First-principles data

RbCuTiSe₂S (Cmcm) by DFT-HSE06 => calculated band gap 0.4 eV
Rb₄U₃SnS₁₂ (Im3̄m) by r2SCAN+rVV10 => calculated band gap 0.5 eV
Ir₂In₂B (Immm), 4.5 GPa by DFT-HSE06 => calculated band gap 0.0 eV
cadmium telluride by DD-RSH-CAM => calculated band gap 1.6 eV; vs measured: band gap = 1.5 eV (bulk)
Ba₂IrNiZn₆ (R3̄m), uniaxial strain ε = +2% along [11̄00] by DFT-PBEsol => calculated band gap 0.0 eV
zinc-blende beryllium sulfide, ε_biax = -0.5% in the (111) plane by QSGW => calculated band gap 5.0 eV; vs measured: unstrained BeS (F-43m): band gap = 5.5 eV
WCoRu₃ (Cm) by DFT-PBEsol => calculated band gap 0.0 eV
C₁₈H₁₈Br₂N₂O₂ (P1̄) by r2SCAN+rVV10 => calculated band gap 3.6 eV
Ga₂AsSb (P3m1), uniaxial strain ε = -1.2% along [112̄0] by DFT-HSE06 => calculated band gap 0.2 eV; vs measured: unstrained GaAs0.5Sb0.5 (alloy, F-43m): band gap = 0.81 eV
MgZn₅Te₆ (P3̄1m) by r2SCAN+SOC => calculated band gap 0.0 eV
potassium orthonitrate (Pnma) by DFT-r2SCAN => calculated band gap 4.5 eV
GaAlN2 (R-3m), +1.5% uniaxial strain along [0001] by DFT-HSE06 => calculated band gap 3.2 eV
PaAsSe (P4/nmm) by DFT-PBEsol => calculated band gap 0.0 eV
rock-salt thorium mononitride (Fm3̄m), (001) facet, film 15.4 angstroms in thickness by DFT-HSE06 => calculated band gap 0.0 eV
SnP₂S₆ (R3) by HSE06+D3 => calculated band gap 2.3 eV; vs measured: band gap = 2.3 eV (layered rhombohedral R3, single crystal, UV-Vis-NIR transmission)
Na₄H₃Cl (R3̄m) by DFT-HSE06 => calculated band gap 4.9 eV
Ba₂ZnHgO₄ (P2₁/m), superlattice period 2 + 2 by DFT-HSE06 => calculated band gap 3.8 eV
Ta₄Pt₃ (P6/mmm), in the Ta₄Co₃ lattice by HSE12s+SOC => calculated band gap 0.0 eV
LiHg₂ (P6/mmm) by DFT-r2SCAN => calculated band gap 0.0 eV
Ag2MgGeSe4 (P-42m) by HSE06 with spin-orbit coupling => calculated band gap 0.7 eV
tetragonal LaVO4 (I41/amd) by DFT (LDA) => calculated band gap 2.9 eV; vs measured: LaVO4 (monoclinic monazite, P21/c): band gap = 3.5 eV (powder)
MgHg₃SeTe₂S (Pm), in the MgCd₃SeTe₂S lattice by r2SCAN+rVV10 => calculated band gap 0.0 eV
Mo₂SSe₃ (P1̄) by TASK => calculated band gap 0.0 eV
Ba₄As₂Te (I4̄2d) by r2SCANh => calculated band gap 1.9 eV
NaPb₃PmO₅ (Pmma) by DFT-r2SCAN (remark: 4f levels left out) => calculated band gap 2.8 eV
Hf₄Mn (I4/m), in the Ta₄Mn lattice by HISS => calculated band gap 0.0 eV
Ba₃W₂O₉ (R3̄m) by DFT-HSE06 => calculated band gap 4.2 eV
Mo₂CoPt₂CuAl₂ (P4̄m2) by N12 => calculated band gap 0.0 eV
AlBNP (P3m1), 15 GPa by r2SCAN-L => calculated band gap 1.3 eV
YZrSe₃ (C2) by DFT-HSE06 => calculated band gap 0.0 eV
Ca3WO6 (P21/c) by GW (G₀W₀@r2SCAN) => calculated band gap 5.3 eV; vs measured: band gap = 3.6 eV (powder, diffuse reflectance)
KLiUSe₃ (Cmcm) by DFT-HSE06 => calculated band gap 2.1 eV